Crystal	Space group	Case	experiment	Theory	Magnetization M [μB per atom]
Li7Ir6In3	R-3m	-	-	DFT-r2SCAN	0.00
K3Pd4Au11	P6/mmm	-	-	DFT-r2SCAN	0.00
TlCdBrF2	P4mm	-	-	rev-vdW-DF2	0.00
V3InO6	R3	↑↓↑↓ spin stacking of (10-10) planes	-	LDA+U	0.00
Pd3W4S14	P312	-	-	optB86b-vdW	0.00
EuTl2	P6_3/mmc	-	-	DFT-r2SCAN	0.00
monoclinic scandium oxyfluoride	-	-	-	DFT-HSE06	0.00
gamma-manganese dioxide	C2/m	-	-	r2SCAN+U	0.33
PtSi2As2	P21/c	-	-	r2SCAN+rVV10	0.00
NaInSn	F-43m	-	-	DFT-r2SCAN	0.00
FeCoSn	P6_3/mmc	-	saturation moment per atom = 0.8567 μB (polycrystal, 5 K, SQUID magnetometry)	DFT-PBE	1.11
lithium aluminum disulfide	Pmc2_1	-	-	DFT-r2SCAN	0.00